Simulation summary

CuIr24O52 (space group C2/m) | r2SCAN | shear modulus of elasticity: 75 GPa | Young's modulus: 190 GPa
BaYSi4N7 (space group P63mc) | r2SCAN | shear modulus of elasticity: 117 GPa | Young's modulus: 288 GPa | Poisson's ratio σ: 0.24 | D_calc: 4.62 g/cm3 | bulk modulus of elasticity: 182 GPa | universal anisotropy: 0.02 [experimental value: density 4.634 g/cm³ (powder, from X-ray cell)]
Sm2Al3Ge4 (space group Cmce) | r2SCAN | shear modulus of elasticity: 44.0 GPa | Young's modulus: 112 GPa | Poisson's ratio σ: 0.27 | D_calc: 6.29 g/cm3 | bulk modulus of elasticity: 79.9 GPa | universal anisotropy: 0.42
La2Ni2ZnGa3 (space group Cmmm) | r2SCAN | shear modulus of elasticity: 39.8 GPa | Young's modulus: 104 GPa | Poisson's ratio σ: 0.30 | D_calc: 7.06 g/cm3 | bulk modulus of elasticity: 87.7 GPa | universal anisotropy: 0.76
hafnium triiodide (HfI3) (space group P63/mcm) | r2SCAN+rVV10 | shear modulus of elasticity: 12.3 GPa | Young's modulus: 29.3 GPa | Poisson's ratio σ: 0.19 | D_calc: 6.26 g/cm3 | bulk modulus of elasticity: 14.3 GPa | universal anisotropy: 0.94
La2Pt2O5 (space group P42/m) | r2SCAN | shear modulus of elasticity: 58.4 GPa | Young's modulus: 155 GPa | Poisson's ratio σ: 0.33 | D_calc: 9.73 g/cm3 | bulk modulus of elasticity: 148 GPa | universal anisotropy: 0.25
MoN (space group Pnma), no spin | r2SCAN | shear modulus of elasticity: 223 GPa | Young's modulus: 551 GPa [experimental value: MoN (P63mc): shear modulus 190 GPa (ultrasonic sound velocities)]
zirconium silicon selenide (ZrSiSe) (space group P4/nmm) | PBEsol | shear modulus of elasticity: 81 GPa | Young's modulus: 198 GPa
SrNi(CN)4·5H2O (space group C2/m) | r2SCAN+rVV10 | shear modulus of elasticity: 7.3 GPa | Young's modulus: 20.1 GPa | Poisson's ratio σ: 0.37 | D_calc: 2.13 g/cm3 | bulk modulus of elasticity: 19.2 GPa | universal anisotropy: 23
La2WO4(TeO3)2 (space group C2/c) | r2SCAN | shear modulus of elasticity: 39.5 GPa | Young's modulus: 103 GPa | Poisson's ratio σ: 0.30 | D_calc: 6.58 g/cm3 | bulk modulus of elasticity: 80.8 GPa | universal anisotropy: 0.48
ScRuPdAl (space group F-43m) | r2SCAN | shear modulus of elasticity: 83.5 GPa | Young's modulus: 215 GPa | Poisson's ratio σ: 0.29 | D_calc: 7.67 g/cm3 | bulk modulus of elasticity: 167 GPa | universal anisotropy: 0.00
W2TeSe3 (space group P63/mmc) | r2SCAN+rVV10 | shear modulus of elasticity: 35 GPa | Young's modulus: 84 GPa
NaZn2InTe4 (space group I-42m) | r2SCAN+rVV10 | shear modulus of elasticity: 11 GPa | Young's modulus: 29 GPa
TaRu3 (space group Imm2) | r2SCAN | shear modulus of elasticity: 141 GPa | Young's modulus: 366 GPa | Poisson's ratio σ: 0.29 | D_calc: 13.8 g/cm3 | bulk modulus of elasticity: 296 GPa | universal anisotropy: 0.09
LiAg3Ni2O6 (space group C2/m) | r2SCAN+U | shear modulus of elasticity: 47 GPa | Young's modulus: 129 GPa